Simulation summary

* Au8InY (P4/m, #83): PBE E_f -0.3 eV per atom
* C2MoSi (P63mc, #186): PBEsol minimum optical phonon frequency ω_min at the Γ point (imaginary modes negative) 76.13 cm⁻¹
* Cs2Ca2BrCl5 (I422): HSE06 calculated Eg (direct) 6.47 eV
* Ga2O3 (Cmc21, #36): r2SCAN+rVV10 volume 14 Å^3/atom [experimental value: Ga2O3 (C2/m): volume = 10.44 Å³/atom (273 K, diffraction)]
* CuAu-ordered Ga0.5Al0.5As: HSE06 calculated band gap 1.8 eV
* BiGeO6Sb (P312, #149): r2SCAN, with polar phonons by Feynman's polaron electron large-polaron effective mass 0.620 m0, phonon-renormalized hole mass (Fröhlich polaron) 0.999 m0
* Ge2VZr (P4/mmm, #123): LDA E_f -0.3 eV per atom
* AuHO2 (Pmn21, #31): HSE06 net spin moment 0.0 μ_B/atom
* Ga2LiPd (Fm-3m, #225): PBEsol (remark: without LO-TO splitting) highest-frequency Γ mode without LO–TO splitting 358 cm⁻¹
* Cu2LiP2 (I4/mmm, #139): anisotropic Eliashberg theory in PBEsol Tc obtained by solving the anisotropic Eliashberg equations 0.0 K
* Ba4ZrSnTi2O12 (Pmm2): SevenNet-0 (machine-learned potential) polycrystalline transverse sound velocity 3.444 km s⁻¹, ΘD (elastic) 468.2 K
* La2Lu2Ni3O9 (C2/m): r2SCAN E_f -2.7 eV per atom
* K4SrU3O12 (Im-3m): r2SCAN+rVV10 E_f -3.1 eV per atom
* A15 Nb3Sn (Pm-3n): PBEsol volume 18 Å^3/atom [experimental value: volume = 18.49 Å³/atom (diffraction)]
* MgSiN2 (P3m1), (11-20) surface, 6.2 Å film: HSE06@PBE CBM depth below vacuum 2.7 eV
* AlO4Ta (Cmmm, #65): DD-r2SCANH with spin-orbit coupling minimum direct energy gap less the fundamental gap with the dielectric-dependent hybrid DD-r²SCANH 0.00 eV